PBEsol+DMFT run on CrB-type manganese monoboride (MnB), under biaxial strain of +3% in the (001) plane finished: electronic specific heat coefficient = 18.550 mJ/(mol K²); vs expt.: unstrained MnB (Pnma): Sommerfeld coefficient 5.48 mJ/(mol K²)
PBEsol+DMFT run on ScPdSi [P63/mmc] finished: electronic specific heat coefficient = 2.889 mJ/(mol K²); vs expt.: ScPdSi (Pnma): Sommerfeld coefficient 4.89 mJ/(mol K²) (from 1.9 to 6 K, from the heat capacity, on a polycrystal)
PBEsol+DMFT run on Nb4N5 [I4/m, no. 87] finished: electronic specific heat coefficient = 4.419 mJ/(mol K²)
PBEsol+DMFT run on NbW2AgAl5 [C2, no. 5], under biaxial strain of -1% in the (100) plane finished: electronic specific heat coefficient = 15.291 mJ/(mol K²)
PBEsol+DMFT run on LaNiFeAl2 [P4/nmm, no. 129] finished: electronic specific heat coefficient = 22.040 mJ/(mol K²)
PBEsol+DMFT run on Cr3WTi2C6 [C2/m, no. 12], ε_[010] = -4.5%, uniaxial finished: electronic specific heat coefficient = 36.13 mJ/(mol K²)
PBEsol+DMFT run on YNi2GeSb [I4mm, no. 107] finished: electronic specific heat coefficient = 5.690 mJ/(mol K²)
PBEsol+DMFT run on YNi3Al2 [Cmmm, no. 65] finished: electronic specific heat coefficient = 14.280 mJ/(mol K²)